TiHf2Nb3C3 (space group R3), on the lattice of TiTa2Nb3C3; r²SCAN+SOC; near-Fermi-level density of states (DOS, window half-width ≈ 0.2 eV) 0.839 states/eV per atom
Ta3CuAl2C (space group No. 227); r²SCAN; electric field gradient (EFG) Vzz at carbon nuclei -0.52 ×10²¹ V/m²; ηQ(C) 0.00
SrSn3Ti4O12 (space group No. 38), -1% uniaxial strain along [010]; PET-OMat-S (machine-learned potential); ΔE vs. the undeformed cell 0.536 meV atom⁻¹; axial stress under uniaxial loading (tensile positive) -1.178 GPa
CuInSiS4 (space group I-4); r²SCAN; effective mass of holes in the a–b plane 2.2 m_e; c-axis hole effective mass 1.6 m_e
LiYCu2P2 (space group No. 164); r²SCAN; Y 4d PDOS at EF (states/eV/Y atom) 0.12; Cu 3d PDOS at EF (states/eV/Cu atom) 0.025; P 3p PDOS at EF (states/eV/P atom) 0.055
CdMg5O6 (space group No. 8); MACE-MPA-0+D3(BJ) (machine-learned potential); heat of formation -2.54 eV/atom
Sn3Ge4C3 (space group No. 8); HSE; calculated energy gap 0.00 eV
MgV3(SO4)6 (space group No. 1); r²SCAN+U shifted to the HSE06 gap; calculated absorption threshold measured from the band-gap energy 0.01 eV; energy at which direct absorption first reaches 10 per micrometre 1.94 eV; direct contribution to the absorption coefficient at 589 nm 18 per μm; ideal PCE at 0.5 μm absorber thickness (direct transitions only) 15.6 %
Cr3Nb5Se20 (space group No. 6); r²SCAN+rVV10; interlayer slip barrier per unit area 5.10 meV Å⁻²; interlayer slip barrier (harder-to-shear interface if there are two) 5.10 meV Å⁻²
La2AgZn3 (space group No. 69); r²SCAN; average QTAIM charge of La 1.36 e; average QTAIM charge of Ag -0.94 e; average QTAIM charge of Zn -0.59 e
amorphous Y0.8B0.2O1.5 on 4H-SiC; r²SCAN with hybrid band edges (remark: a learned potential made the glass; this method failed a lab check: barrier for electrons); conduction band offset (CBO, the insulator relative to the semiconductor) 0.459 eV
cubic KH(100)/cubic SrTiO3(100) interface; r²SCAN+rVV10 with HSE06 band edges; valence band offset ΔEv (positive if lower in the substrate) 0.562 eV; conduction band offset ΔEc (positive if lower in the substrate) 1.73 eV
BaCuTe2O7 (space group No. 40); r²SCAN and HSE06; largest squared electromechanical coupling factor for thickness-shear vibration 0.5 %; maximum effective transverse piezoelectric coefficient e31,f 0.22 C m⁻²; maximum piezoelectric energy-harvesting figure of merit (FOM) 0.4 GPa
Si2N2O (space group Cmc21), O on N's site next to interstitial H; PBE0 (remark: O_N–H_i(+2) is lower with its parts further apart); ε(2+/0) − Ev 2.31 eV
ReO3-type scandium fluoride; revTPSS; heat of formation -3.94 eV/atom [measured: formation enthalpy -1629.2 kJ/mol (298 K)]
ThSi2-type barium digermanide; RPBE; mean atomic volume 29.8 A^3/atom [measured: volume 27.76 Å³/atom (diffraction)]
Mn2Rh3O7(OH) (space group No. 8); r²SCAN; density 6.46 g cm⁻³; energy relative to competing phases 36 meV atom⁻¹; cohesive energy Ec 4.75 eV/atom
half-Heusler HfPdSn; r²SCAN; ratio of bulk to shear moduli (K/G) 2.09; speed of longitudinal sound waves 4.57 km s⁻¹; vt 2.47 km s⁻¹; mean sound velocity vm 2.76 km s⁻¹; Debye temperature (ΘD) 297 K; theoretical minimum κL 0.69 W/m-K
KCd4V3O12 (space group No. 9); HSE; calculated energy gap 3.97 eV
Sc2AgAl2 (space group No. 127); r²SCAN; density of states at the Fermi energy 0.69 per eV per atom
MgGaAsTe (space group Pca21); r²SCAN+rVV10 (remark: without LO-TO splitting); highest optical phonon frequency at Γ 293 1/cm
HfNiGa (space group P-62m); r²SCAN; Hf 5d PDOS at EF (states/eV/Hf atom) 0.32; Ni 3d PDOS at EF (states/eV/Ni atom) 0.22; Ga 4s PDOS at EF (states/eV/Ga atom) 0.012; Ga 4p PDOS at EF (states/eV/Ga atom) 0.11
MgPtSn (space group F-43m); r²SCAN; heat of formation -0.73 eV/atom
Y2RuZn4 (space group No. 129); r²SCAN; electric field gradient (EFG) Vzz at ruthenium nuclei 14.4 ×10²¹ V/m²; ηQ(Ru) 0.00; absolute value of eQV_zz/h at the ruthenium nucleus 160 MHz; maximum ruthenium nuclear quadrupole resonance (NQR) frequency 48.0 MHz; electric field gradient (EFG) Vzz at zinc nuclei -4.89 ×10²¹ V/m²; ηQ(Zn) 0.65